Q: What does HSE give for tetragonal Zr2LaKSe6 [P4/mmm, no. 123] (remark: doubtful: the step to a band edge, which was taken from another method's bands, may not hold here)?
A: The calculated smallest valence-to-conduction band gap at the same k-point is 0.895 eV.

Task: estimate the PBE+D3(BJ) result for a nanosheet of orthorhombic Ti4N4Cl3Br [Fmm2, no. 42] (2 ML).
Answer: calculated smallest valence-to-conduction band gap at the same k-point 0.387 eV

Measurements on GaP0.5As0.5 (alloy, F-43m) find a smallest direct gap of 2.04 eV (polycrystal, 1e+17 carriers per cm³, 300 K, electroreflectance).
Task: estimate the GW (G0W0@LDA) result for CuAu-ordered Ga2PAs [P-4m2].
Answer: calculated smallest valence-to-conduction band gap at the same k-point 1.299 eV

Q: What does GGA-PBEsol give for In2AlP3 [Cc]?
A: The calculated smallest valence-to-conduction band gap at the same k-point is 1.331 eV.

Task: estimate the HSE06@PBE result for trigonal Cd2MgS3 [P3m1, no. 156].
Answer: calculated smallest valence-to-conduction band gap at the same k-point 2.546 eV

When AlGaO3 (alloy, R-3c) is measured, the band gap is 6.45 eV (film, XPS energy-loss onset).
Q: What does PBE0@PBE give for rhombohedral AlGaO3 [R-3, no. 148] (at p = 12 GPa)?
A: The calculated smallest valence-to-conduction band gap at the same k-point is 6.883 eV.

Q: What does GGA-PBE give for 3R-CuLaO2 (at p = 4 GPa)?
A: The calculated smallest valence-to-conduction band gap at the same k-point is 2.497 eV.

Q: What does PBE0@PBE give for monoclinic ZrGeSi2O8 [P2/m, no. 10] (+2% (100) biaxial strain, out-of-plane dimension fixed)?
A: The calculated smallest valence-to-conduction band gap at the same k-point is 4.142 eV.

Task: estimate the PBE+D3(BJ) result for monoclinic Nb2Sn2PtS10 [Cm, no. 8] ([001], [010] shear strain component = +1.5%) (remark: doubtful: the cells may differ in a second way, such as a distortion that only some of them made, so their differences needn't come from the stated change).
Answer: calculated smallest valence-to-conduction band gap at the same k-point 0.254 eV

Q: What does HSE06@PBE give for YAlN2 [P3m1] (+1.5% biaxial strain in the (0001) plane)?
A: The calculated smallest valence-to-conduction band gap at the same k-point is 3.277 eV.

Experimentally, unstrained InP (F-43m) has a band gap of 1.35 eV (300 K).
Task: estimate the HSE03 result for indium phosphide (InP) (-1.2% strain applied along the [111] axis).
Answer: calculated smallest valence-to-conduction band gap at the same k-point 1.249 eV

Q: What does PBE0@PBE give for rhombohedral B2PSb [R3m, no. 160]?
A: The calculated smallest valence-to-conduction band gap at the same k-point is 2.973 eV.

Task: estimate the GFN1-xTB (tight binding) result for monoclinic ordered Ge0.5Si2.5N4 [Pm, no. 6] (+3% isotropic strain within the (001) plane).
Answer: calculated smallest valence-to-conduction band gap at the same k-point 3.732 eV

Task: estimate the GGA-PBEsol result for vacancy-ordered double perovskite cesium hexachloroplumbate(IV).
Answer: calculated smallest valence-to-conduction band gap at the same k-point 1.323 eV

In experiments on GaAs (F-43m), the band gap is 1.42 eV (sphalerite, 298 K).
Task: estimate the GW (G0W0@PBE) result for gallium arsenide (GaAs).
Answer: calculated smallest valence-to-conduction band gap at the same k-point 0.856 eV

When C (diamond, Fd-3m) at ambient pressure is measured, the smallest direct gap is 7.5 eV (approximate).
Task: estimate the GW (G0W0@PBE) result for C [Fd-3m] (at 8 GPa).
Answer: calculated smallest valence-to-conduction band gap at the same k-point 7.433 eV

Task: estimate the GGA-PBEsol result for tetragonal PbCdS2 [P-4m2, no. 115].
Answer: calculated smallest valence-to-conduction band gap at the same k-point 1.292 eV

Task: estimate the HSE result for AuAsP2Se7 [C2].
Answer: calculated smallest valence-to-conduction band gap at the same k-point 1.327 eV

Task: estimate the HSEsol result for rhombohedral NaNCO [R3m, no. 160] (+1.2% isotropic strain within the (0001) plane).
Answer: calculated smallest valence-to-conduction band gap at the same k-point 6.060 eV

Task: estimate the HSE result for half-Heusler NiScSb [F-43m, no. 216] (at p = 10 GPa).
Answer: calculated smallest valence-to-conduction band gap at the same k-point 1.902 eV

In experiments on unstrained SiC (cubic, F-43m), the smallest direct gap is 6.0 eV (300 K).
Task: estimate the HSE06@PBE result for 3C-SiC [F-43m] (-2.4% uniaxial strain along [110]).
Answer: calculated smallest valence-to-conduction band gap at the same k-point 5.506 eV

Q: What does HSE06@PBE give for rhombohedral SnPbO2 [R3m, no. 160] (+1.5% isotropic strain within the (0001) plane)?
A: The calculated smallest valence-to-conduction band gap at the same k-point is 1.978 eV.

When Al0.5In0.5N (alloy, wurtzite, P63mc) is measured, the optical gap is 2.56 eV (film, sputtered on sapphire, degenerate n-type 10^20-10^21 cm-3, Burstein-Moss shifted).
Q: What does vdW-DF2 give for rhombohedral ordered Al0.5In0.5N [R-3m, no. 166]?
A: The calculated smallest valence-to-conduction band gap at the same k-point is 1.369 eV.

In experiments on AlP (F-43m), the smallest direct gap is 3.6 eV (cubic, 4.2 K, at Γ point).
Q: What does PBEsol+D3 give for cubic aluminum phosphide?
A: The calculated smallest valence-to-conduction band gap at the same k-point is 3.122 eV.